{"compound": "1T-vanadium(IV) sulfide", "space_group": "#164", "system": "nanosheet, number of layers: 2", "method": "rev-vdW-DF2", "cleavage energy [J/m2]": 0.47}
{"compound": "rhombohedral Na2TiTeO6", "space_group": "#146", "method": "r2SCAN, at 300 K with vibrations", "volume at 300 K with vibrations by r2SCAN [Å³ per atom]": 12.58}
{"compound": "Rb2Sn2O3", "space_group": "I213", "method": "r2SCAN", "electronic permittivity by r2SCAN": 4.37}
{"compound": "bcc molybdenum", "system": "at a pressure of 5 GPa", "method": "MEAM (force field)", "volume [Å³/atom]": 15.3, "experiment": "Mo (Im-3m) at ambient pressure: volume 15.57 Å³/atom (diffraction)"}
{"compound": "rhombohedral ordered In0.5Al0.5N", "space_group": "#160", "method": "LDA", "hole mass (harmonic mean over directions) [m_e]": 0.372}
{"compound": "rhombohedral cadmium phosphorus triselenide", "space_group": "#148", "method": "TASK", "theoretical excess of the least direct gap over the band gap in TASK [eV]": 0.34}
{"compound": "orthorhombic strontium metaborate", "space_group": "#60", "method": "r2SCAN", "volume [Å³/atom]": 12.3, "experiment": "volume 12.26 Å³/atom (293 K, diffraction)"}
{"compound": "orthorhombic zinc metaphosphate", "space_group": "#41", "method": "r2SCAN", "density [g/cm³]": 2.24, "energy above competing phases [meV/atom]": 34, "cohesive energy [eV/atom]": 4.99, "experiment": "ZnP2O6 (amorphous): density 2.88 g/cm³ (melt-quenched glass)"}
{"compound": "orthorhombic cesium tetrafluoridobromate(III)", "space_group": "#71", "method": "r2SCAN+rVV10", "magnetic moment [μB/atom]": 0.00}
{"compound": "MoSeTe", "space_group": "R3m", "system": "sheet, 2 layers", "method": "PBE+D3(BJ)", "cleavage energy [J/m2]": 0.65}
{"compound": "cubic perovskite strontium ferrate(IV)", "method": "r2SCAN+U", "energy to give off O2 [eV per molecule]": 0.94, "mass that the first step gives off as O2 [%]": 2.1}
{"compound": "RuC2", "space_group": "Pmmn", "method": "PBE", "remark": "doubtful: it relaxed to a cell whose proportions differ from the given one's by over 8%", "formation energy [eV/atom]": 0.47}
{"compound": "tetragonal LiCeMgHg", "space_group": "#129", "method": "r2SCAN", "largest atomic moment [μB]": 1.06, "magnetisation [T]": 0.00, "size of the spin polarisation at Fermi level [%]": 0.0, "lead of parallel spins over the best other order [meV per magnetic atom]": -11}
{"compound": "Tl2AgAlF6", "space_group": "Fm-3m", "method": "r2SCAN", "bulk modulus [GPa]": 62, "shear modulus [GPa]": 10, "Young's modulus [GPa]": 27}
{"compound": "monoclinic Zn2Sb3I", "space_group": "#15", "method": "a calculation of effective masses (r2SCAN on HSE06's structure, without spin-orbit coupling)", "mean hole mass [mₑ]": 0.70, "density-of-states mass of the electrons [mₑ]": 0.44, "electron mass in the lightest direction [mₑ]": 0.18, "electron mass in the heaviest direction [mₑ]": 0.52, "electrons' distance to the next band at their edge [eV]": 0.75, "density-of-states mass of the holes [mₑ]": 1.16}
{"compound": "NaCl-type barium monotelluride", "method": "LDA", "hole mass (harmonic mean over directions) [m_e]": 0.334}
{"compound": "hexagonal U2V3P", "space_group": "#194", "method": "r2SCAN", "density [g/cm³]": 11.27, "cohesive energy [eV/atom]": 4.98, "states at Fermi level [per eV per atom]": 1.55}
{"compound": "MnPt", "space_group": "I41/amd", "method": "r2SCAN", "density [g/cm³]": 14.01, "energy above competing phases [meV/atom]": 107, "cohesive energy [eV/atom]": 5.11, "states at Fermi level [per eV per atom]": 0.28}
{"compound": "Zr2ZnB2", "space_group": "P-6m2", "method": "PBE", "density [g/cm³]": 6.21, "energy above competing phases [meV/atom]": 98, "cohesive energy [eV/atom]": 5.83, "states at Fermi level [per eV per atom]": 0.57}
{"compound": "CsBiTe2", "space_group": "R-3m", "method": "PBE", "magnetic moment [μB/atom]": 0.00}
{"compound": "Pt4SiH2", "space_group": "P4/mmm", "method": "PBEsol", "resistivity at 300 K [μΩ cm]": 5.1}
{"compound": "LaSnO2Cl", "space_group": "I4mm", "method": "r2SCAN", "magnetic moment [μB/atom]": 0.00}
{"compound": "cubic Ba4PtS3", "space_group": "#221", "method": "r2SCAN, of the electrons alone, at long wavelengths", "refractive index": 2.348, "birefringence": 0.000}
{"compound": "hexagonal antimony(V) chloride", "space_group": "#194", "method": "PBE+D3", "theoretical band gap [eV]": 1.43}